At the DFT-PBEsol level, CdAlSbS (R3m) shows a lowest zone-centre optic mode frequency (negative when imaginary) of 46.56 1/cm, a mean linear thermal expansivity at room temperature of 6.170 ×10⁻⁶ K⁻¹, a Gruneisen gamma at room temperature of 0.716, a Cp at room temperature of 91.96 J/(mol K) and an entropy at 298.15 K of 138.60 J/(mol K). According to DFT-PBEsol, intermetallic TiTaWAl (F4̄3m, #216) has a lowest zone-centre optic mode frequency (negative when imaginary) of 149.0 1/cm, a mean linear thermal expansivity at room temperature of 6.619 ×10⁻⁶ K⁻¹, a Gruneisen gamma at room temperature of 1.580, a Cp at room temperature of 94.04 J/(mol K) and an entropy at 298.15 K of 122.80 J/(mol K). At the PET-OMAD-S (machine-learned potential) level, intermetallic Zr₃In (Pm3̄n, #223) shows a lowest zone-centre optic mode frequency (negative when imaginary) of 81.13 1/cm, a mean linear thermal expansivity at room temperature of 11.81 ×10⁻⁶ K⁻¹, a Gruneisen gamma at room temperature of 1.797, a Cp at room temperature of 98.88 J/(mol K) and an entropy at 298.15 K of 162.76 J/(mol K). According to DFT-r2SCAN, Bi₂O₂Se (I4/mmm, #139) (pressurized to 5 GPa) has a lowest zone-centre optic mode frequency (negative when imaginary) of 64.57 1/cm, a mean linear thermal expansivity at room temperature of 12.47 ×10⁻⁶ K⁻¹, a linear thermal expansion coefficient perpendicular to the c axis at room temperature of 11.64 ×10⁻⁶ K⁻¹, a linear expansion coefficient α∥c at room temperature of 14.14 ×10⁻⁶ K⁻¹, a Gruneisen gamma at room temperature of 1.952 and a Cp at room temperature of 113.20 J/(mol K). Experiment gives Bi2O2Se (I4/mmm) at ambient pressure a linear thermal expansion coefficient of 28.2 10⁻⁶/K (along c, 298 to 398 K, X-ray diffraction).